Measured properties

When ScPO4 (I41/amd, 24 atoms per cell, diffraction) is measured, the unit cell volume is 250.3 Å³, or 10.43 Å³ per atom.